Laboratory data

composition	conventional cell volume (experimental) [Å³]
As2O3 (cubic, Fd-3m, Z = 16)	1360
W18O49 (P2/m, Z = 1, diffraction)	880
CdS (cubic, F-43m, 8 atoms per cell, powder)	196
Be2Cu (MgCu2 type, Fd-3m, 24 atoms per cell, Cu-rich)	211